Task: estimate the a Pourbaix diagram (r2SCAN+rVV10, with tabulated energies of ions and oxides) result for beta-KBiSe2.
Answer: largest driving force to decompose in water at pH 13 from −0.7 to 0.7 V 0.82 eV per atom